Computed values

## Mn4SbSe8 (R-3m)
r²SCAN results
E_above_hull: 52 meV per atom
cohesive energy: 3.35 eV/atom
DOS at the Fermi level: 0.28 per eV per atom
bare Sommerfeld coefficient: 8.6 mJ/(mol K²)
ρ_calc: 5.21 g/cm3
spin-orbit-corrected formation energy per atom: -0.608 eV/atom

## lead cerium palladium sulfide PbCePdS3 (P21/m)
r²SCAN results
E_above_hull: 89 meV per atom
cohesive energy: 4.54 eV/atom
DOS at the Fermi level: 0.43 per eV per atom
bare Sommerfeld coefficient: 6.12 mJ/(mol K²)
ρ_calc: 6.15 g/cm3
spin-orbit-corrected formation energy per atom: -1.204 eV/atom

## molybdenum (Mo) (Pm-3n)
r²SCAN results
lowest optical-branch frequency at the BZ center (negative for an imaginary mode): 121.5 1/cm
orientation-averaged linear thermal expansion coefficient αL(300 K): 4.828 ppm/K
Grüneisen parameter at room temperature: 1.571
constant-pressure heat capacity (Cp) at room temperature: 23.87 J/(mol K)
absolute entropy at 298.15 K: 30.00 J/(mol K)
experiment: Mo (Im-3m): Grüneisen parameter 1.45 (295 K, from tabulated expansion), standard entropy 28.7 J/(mol K) (298.15 K, evaluated compilation); Mo (bcc, Im-3m): linear thermal expansion coefficient 5 10⁻⁶/K (273 to 373 K), heat capacity 24.5 J/(mol K) (293 K)

## yttrium scandium phosphide YScP2 (R-3m)
GGA-PBEsol results
lowest optical-branch frequency at the BZ center (negative for an imaginary mode): 170.7 1/cm
orientation-averaged linear thermal expansion coefficient αL(300 K): 8.998 ppm/K
basal-plane linear expansion coefficient α⊥ at room temperature: 9.164 ppm/K
αc at room temperature: 8.667 ppm/K
Grüneisen parameter at room temperature: 1.403
constant-pressure heat capacity (Cp) at room temperature: 91.00 J/(mol K)

## iridium niobium selenide IrNb4Se10 (P-1)
r²SCAN+rVV10 results
E_above_hull: 70 meV per atom
cohesive energy: 4.95 eV/atom
DOS at the Fermi level: 0.36 per eV per atom
bare Sommerfeld coefficient: 12.6 mJ/(mol K²)
ρ_calc: 6.64 g/cm3
spin-orbit-corrected formation energy per atom: -0.836 eV/atom

## intermetallic BaRhSn2 (Cmcm)
r²SCAN results
E_above_hull: 0.0 meV per atom
cohesive energy: 4.20 eV/atom
DOS at the Fermi level: 0.43 per eV per atom
bare Sommerfeld coefficient: 4.04 mJ/(mol K²)
ρ_calc: 7.38 g/cm3
spin-orbit-corrected formation energy per atom: -0.697 eV/atom

## AlMoO(PO4)2 (P4/ncc)
r²SCAN+U results
vibrational entropy at 50 K: 18 J/(mol K)
vibrational entropy at 100 K: 58 J/(mol K)
vibrational entropy at 200 K: 140 J/(mol K)
vibrational entropy at 298 K: 212 J/(mol K)
vibrational entropy at 600 K: 382 J/(mol K)
vibrational entropy at 1000 K: 530 J/(mol K)

## PtIn6Ge2O9 (Fm-3m)
r²SCAN results
constant-volume heat capacity at 50 K: 83 J/(mol K)
constant-volume heat capacity at 100 K: 193 J/(mol K)
constant-volume heat capacity at 200 K: 311 J/(mol K)
constant-volume heat capacity at 298 K: 367 J/(mol K)
constant-volume heat capacity at 600 K: 423 J/(mol K)
constant-volume heat capacity at 1000 K: 439 J/(mol K)

## intermetallic Hf8MnPd3 (P4/mmm)
r²SCAN results
E_above_hull: 30 meV per atom
cohesive energy: 5.91 eV/atom
DOS at the Fermi level: 0.69 per eV per atom
bare Sommerfeld coefficient: 19.6 mJ/(mol K²)
ρ_calc: 12.83 g/cm3
spin-orbit-corrected formation energy per atom: -0.382 eV/atom

## scandium indium phosphide Sc2InP (R-3m)
r²SCAN results
E_above_hull: 61 meV per atom
cohesive energy: 4.52 eV/atom
DOS at the Fermi level: 0.49 per eV per atom
bare Sommerfeld coefficient: 4.64 mJ/(mol K²)
ρ_calc: 4.46 g/cm3

## intermetallic La2Ni2Zn15 (R-3m)
r²SCAN results
E_above_hull: 49 meV per atom
cohesive energy: 2.34 eV/atom
DOS at the Fermi level: 0.42 per eV per atom
bare Sommerfeld coefficient: 18.6 mJ/(mol K²)
ρ_calc: 7.60 g/cm3

## hexagonal potassium hexafluorosilicate (K2SiF6)
r²SCAN results
vibrational entropy at 50 K: 25.2 J/(mol K)
vibrational entropy at 100 K: 73.8 J/(mol K)
vibrational entropy at 200 K: 157.5 J/(mol K)
vibrational entropy at 298 K: 222.3 J/(mol K)
vibrational entropy at 600 K: 360.0 J/(mol K)
vibrational entropy at 1000 K: 469.8 J/(mol K)
experiment: K2SiF6 (Fm-3m): standard entropy 226 J/(mol K) (298 K)

## NbCr2Ni9 (P4/mmm)
r²SCAN results
E_above_hull: 25 meV per atom
cohesive energy: 4.68 eV/atom
DOS at the Fermi level: 0.55 per eV per atom
bare Sommerfeld coefficient: 15.6 mJ/(mol K²)
ρ_calc: 8.80 g/cm3

## silver palladium telluride AgPd2Te4 (P2/m)
r²SCAN+rVV10 results
E_above_hull: 54 meV per atom
cohesive energy: 3.40 eV/atom
DOS at the Fermi level: 0.40 per eV per atom
bare Sommerfeld coefficient: 6.51 mJ/(mol K²)
ρ_calc: 8.03 g/cm3
spin-orbit-corrected formation energy per atom: -0.238 eV/atom

## intermetallic Ti4TaMn5 (P4/mmm)
r²SCAN results
E_above_hull: 3 meV per atom
cohesive energy: 4.41 eV/atom
DOS at the Fermi level: 0.71 per eV per atom
bare Sommerfeld coefficient: 16.8 mJ/(mol K²)
ρ_calc: 7.72 g/cm3
spin-orbit-corrected formation energy per atom: -0.126 eV/atom

## intermetallic Ta3Mo2Au (P4/mmm)
r²SCAN results
E_above_hull: 61 meV per atom
cohesive energy: 6.55 eV/atom
DOS at the Fermi level: 0.95 per eV per atom
bare Sommerfeld coefficient: 13.38 mJ/(mol K²)
ρ_calc: 15.13 g/cm3
spin-orbit-corrected formation energy per atom: -0.147 eV/atom